formula  space group  case  functional  remark  result  lab value
BiSb3O9  P21/m  -  DFT-HSE06  -  a-axis lattice thermal conductivity at room temperature (BTE, HSE06) 4.96 W m-1 K-1; κph,b (300 K, HSE06 BTE) 7.17 W m-1 K-1; HSE06 lattice thermal conductivity κ_lat in the c direction at room temperature from the phonon Boltzmann equation 4.96 W m-1 K-1; phonon mean free path at 50% cumulative lattice thermal conductivity at room temperature (BTE, HSE06) 33.0 nm; average lattice thermal conductivity without isotope scattering at room temperature from the Boltzmann transport equation using HSE06 5.71 W m-1 K-1; proportion of heat-carrying phonon scattering due to 4-phonon interactions at room temperature (Peierls-Boltzmann equation, HSE06 hybrid functional) 6.4 %  -
monoclinic C6H4Cl2N2NiO  #13  -  r2SCAN+rVV10  -  nitrogen 2p occupation number per atom 3.2; barycentre of the filled part of the N 2p band referenced to the valence band edge Ev -5.63 eV; hydrogen 1s occupation number per atom 0.7; barycentre of the filled part of the H 1s band referenced to the valence band edge Ev -5.93 eV; chlorine 3p occupation number per atom 5.6; barycentre of the filled part of the Cl 3p band referenced to the valence band edge Ev -2.08 eV  -
hexagonal CaCdPH  #186  -  PBEsol+D3(BJ)-ATM  -  stiffness matrix element C13 35.69 GPa; stiffness matrix element C33 88.18 GPa; stiffness matrix element C44 45.68 GPa; isotropic Poisson ratio (VRH) 0.225; vL (polycrystal) 5.179 km s⁻¹; transverse sound velocity vt of the polycrystalline aggregate 3.084 km s⁻¹  -
hexagonal boron nitride  -  V_B–Mg_B complex  DFT-HSE06  Mg_B–v_B(-1) has rearranged away from the named sites; Mg_B–v_B can rearrange into a lower defect; v_B can rearrange into a lower defect  binding energy Eb for Mg_B^{0} + V_B^{-} ⇌ (Mg_B-V_B)^{-} (energy released on pairing) 2.94 eV  -
amorphous Hf0.53La0.38Zr0.09O0.982N0.552  -  -  r2SCAN+rVV10  a learned potential made the glass  average Born effective charge of Hf 4.54 e; average Born effective charge of La 4.23 e; average Born effective charge of N -3.27 e; average Born effective charge of O -2.71 e; average Born effective charge of Zr 4.75 e  -
cubic ErPdBi  #216  -  vdW-DF3-opt2  -  a-axis length 6.629 Å  a = 6.595 Å (300 K, powder X-ray diffraction)
triclinic K2PuCl6  #2  -  r2SCAN+rVV10  -  conduction-band effective mass at 18° from the normal to the (001) plane 14 m₀; conduction-band effective mass along a 33 m₀  -
tetragonal CaLiPb  #139  -  DFT-r2SCAN  without LO-TO splitting  highest Γ-point phonon frequency 349 1/cm  -